Simulation summary

thallium cerium bromide (Tl<sub>2</sub>CeBr<sub>5</sub>) in Pnma, No. 62 was studied in r²SCAN+U, where its magnetization equals 0.044 T. Within r²SCAN+U, francium sodium molybdenum fluoride (Fr<sub>2</sub>NaMo<sub>3</sub>F<sub>12</sub>) in R-3m, No. 166 is found to have a magnetization of 0.32 T. Within r2SCAN, RbLi2SnF8 in P-1 is found to have a magnetization of 0.067 T. Within r²SCAN+U, Na2CoPdO4 in P2/m is found to have a magnetization of 0.14 T. Within r2SCAN, EuLiB<sub>3</sub>S<sub>6</sub> in Cc, No. 9 is found to have a magnetization of 0.36 T. cerium vanadium antimonide (CeVSb<sub>3</sub>) in Pbcm, No. 57 was studied in r²SCAN+rVV10, where its magnetization equals 0.041 T and its P(E<sub>F</sub>) equals 14 %. Experiment gives it a saturation moment per atom of 0.36 μB. tetragonal Ag2MnInS4 in I-4 was studied in r2SCAN, where its magnetization equals 0.25 T and its P(E<sub>F</sub>) equals 100 %. europium osmium silicide (EuOsSi) in P4/nmm, No. 129 was studied in r2SCAN, where its magnetization equals 1.31 T and its P(E<sub>F</sub>) equals 55 %. Within r²SCAN+U+rVV10, cesium vanadium bromide (CsV<sub>2</sub>Br<sub>8</sub>) in P-1, No. 2 is found to have a magnetization of 0.094 T and a P(E<sub>F</sub>) of 100 %. intermetallic RhPd<sub>2</sub>Pt<sub>8</sub> in C2/m, No. 12 was studied in r2SCAN, where its magnetization equals 0.33 T and its P(E<sub>F</sub>) equals -15 %. Within r2SCAN, MnCo2CuN in P4/mmm is found to have a magnetization of 1.43 T and a P(E<sub>F</sub>) of -56 %. Within r²SCAN+U, La3U2O10 in P1 is found to have a magnetization of 0.055 T.